* orthorhombic C₂NTi₃ in Immm: r2SCAN meta-GGA theoretical bandgap energy 0.00 eV
* orthorhombic lanthanum iron silicide LaFe₄Si₂ in Cmmm: r2SCAN meta-GGA theoretical bandgap energy 0.00 eV
* monoclinic AgO₃Te in P2₁/m: mBEEF theoretical bandgap energy 1.62 eV
* perovskite BaZrS3 in Pnma, on the r2SCAN+rVV10 structure: r²SCANh theoretical bandgap energy 1.87 eV [expt.: band gap 1.92 eV (single crystal, 295 K, band-to-band photoluminescence)]
* rhombohedral thallium protactinium uranium sulfide Tl₃PaU₃S₈ in R-3m: r²SCAN+rVV10 theoretical bandgap energy 0.12 eV
* KTlCdHfS4 in I222: DFT-LDA theoretical bandgap energy 2.58 eV
* rhombohedral InSeSi in R-3m: GW (G0W0 from r²SCAN) theoretical bandgap energy 1.59 eV
* monoclinic ScOI (scandium oxyiodide) in C2/m, biaxially strained by -3% in the (100) plane, cell otherwise fixed: r²SCANh theoretical bandgap energy 2.88 eV
* AgMn(SeO4)2 in C2/m: HSE06 hybrid DFT theoretical bandgap energy 2.06 eV
* hexagonal Ca₃O₃S₄Ta₂ in P6₃: OFR2 theoretical bandgap energy 0.00 eV
* NiCuSn2 in P21/m: r2SCAN meta-GGA theoretical bandgap energy 0.00 eV
* K2CuCl4·2H2O in P42/mnm: HSE06 hybrid DFT theoretical bandgap energy 3.39 eV